Simulation summary

Al$_2$FeMn (space group I4/mmm); r2SCAN; log moment slope with log volume: 0.92; hydrostatic bulk modulus: 119 GPa
Mn2AuGa (space group P4/mmm); r2SCAN; log moment slope with log volume: 0.50; hydrostatic bulk modulus: 106 GPa
Au$_6$PdTi (space group C2/m); r2SCAN; log moment slope with log volume: 7.79; hydrostatic bulk modulus: 158 GPa
RhMnP$_2$ (space group Pmc2$_1$); r2SCAN; log moment slope with log volume: 2.79; hydrostatic bulk modulus: 112 GPa
Cu$_9$Mg$_2$Eu (space group P6$_3$/mmc); r2SCAN; log moment slope with log volume: 0.01; hydrostatic bulk modulus: 103 GPa
PtPd$_4$Ti$_5$ (space group P4/mmm); r2SCAN; log moment slope with log volume: 0.94; hydrostatic bulk modulus: 172 GPa
Mn2O3 (space group R-3); r²SCAN+U; log moment slope with log volume: 0.24; hydrostatic bulk modulus: 194 GPa [experimental value: Mn2O3 (phase not stated): bulk modulus = 169.1 GPa]
Ir$_4$MnSc$_3$ (space group P4/mmm); r2SCAN; log moment slope with log volume: 0.40; hydrostatic bulk modulus: 185 GPa
ScMnB4 (space group Pbam); r2SCAN; log moment slope with log volume: 2.20; hydrostatic bulk modulus: 216 GPa
ScMn4Al8 (space group I4/mmm); r2SCAN; log moment slope with log volume: 1.60; hydrostatic bulk modulus: 98.2 GPa
NiVCaAs$_2$ (space group I$\bar{4}$m2); r2SCAN; log moment slope with log volume: 1.00; hydrostatic bulk modulus: 68.8 GPa
YbH2 (space group Fm-3m); r2SCAN; log moment slope with log volume: -2.86; hydrostatic bulk modulus: 56.9 GPa [experimental value: YbH2 (Pnma): bulk modulus = 40.2 GPa (powder, compression in methanol-ethanol)]
AlRh$_6$Fe (space group C2/m); r2SCAN; log moment slope with log volume: 0.84; hydrostatic bulk modulus: 241 GPa
Rh$_3$GdSi$_2$ (space group P6/mmm); r2SCAN; log moment slope with log volume: 0.08; hydrostatic bulk modulus: 186 GPa
Mn$_2$Zr$_3$ (space group C2/c); r2SCAN; log moment slope with log volume: 1.02; hydrostatic bulk modulus: 81.9 GPa
Mn$_4$YB$_4$ (space group P2/c); r2SCAN; log moment slope with log volume: 2.41; hydrostatic bulk modulus: 157 GPa